Compound	Symmetry	System	Theory	Remark	Result	observed
Ag2Nb	No. 191	-	r2SCAN-L	-	volume per atom 17.4 Å³/atom	-
amorphous Al68Hf20Nb12 oxide	-	-	r2SCAN+rVV10	a learned potential made the glass; this method failed its lab check; its conductivities tend to be low	κAF(600 K) 1.37 W m-1 K-1	-
BeF3Fr	No. 62	-	r2SCAN	-	electron occupation of the 2p subshell per fluorine atom 5.7; centroid of the occupied F 2p PDOS (E_VBM = 0) -1.46 eV	-
ordered Mg0.4Hg0.6Te	No. 119	+1.6% (001) biaxial strain	PBEsol	-	volume per atom 34.4 Å³/atom	-
CdHgMg2S2Se2	No. 25	+3% (010) biaxial strain, out-of-plane dimension fixed	PBEsol	-	lowest zone-centre optic mode frequency (negative when imaginary) 32.62 cm-1	-
chalcopyrite-type CuN2P	-	-0.8% [001] uniaxial strain	HSE06	-	calculated minimum vertical band gap 3.759 eV; median of the energy distribution of optical transitions 10.16 eV; strain energy per atom 0.433 meV per atom; σ (uniaxial, tension positive) -1.648 GPa	-
Ti5PdZn4	Pmmm	-	r2SCAN	-	single-crystal elastic constant C44 98.7 GPa; single-crystal elastic constant C55 38.0 GPa; single-crystal elastic constant C66 102 GPa	-
Bi2FeHf2Pd	No. 122	-	r2SCAN+SOC	-	energy separation of the spin-split valence bands 0.00 meV; k-linear spin-splitting coefficient of the valence band 0.08 eV Å; spin splitting of the conduction band 0.00 meV	-
C4H4N2O10V4Zn	No. 63	-	r2SCAN+rVV10	-	enthalpy of formation -1.48 eV/atom	-
Sb16Se3	No. 166	-	r2SCAN+rVV10	-	enthalpy of formation -0.06 eV/atom	-
AlNbRu2	No. 225	+1.5% (001) biaxial strain	r2SCAN+D3(BJ)	-	volume per atom 14.7 Å³/atom	unstrained AlNbRu2 (Fm-3m): volume = 14.43 Å³/atom (diffraction)
Au3Ca2In6	No. 189	-	r2SCAN	-	ε1 at 633 nm -3.7; ε″(633 nm) 22	-
Rb3(B12H12)Br	R-3m	-	r2SCAN	-	volume per atom 12.2 Å³/atom	-
AlBaFSi	No. 129	-	rSCAN	-	calculated energy band gap 0.00 eV	-
CaGe2O7V	No. 5	-	r2SCAN+U	-	enthalpy of formation -2.35 eV/atom	-
Ba2GeSe2Te2	No. 11	K on the Ba site, lattice site 2e (0.23, 0.25, 0.56), growth environment where the defect forms most readily	r2SCAN+rVV10 with HSE06 band edges	further charges may be stable	formation energy with the Fermi level at midgap -0.03 eV	-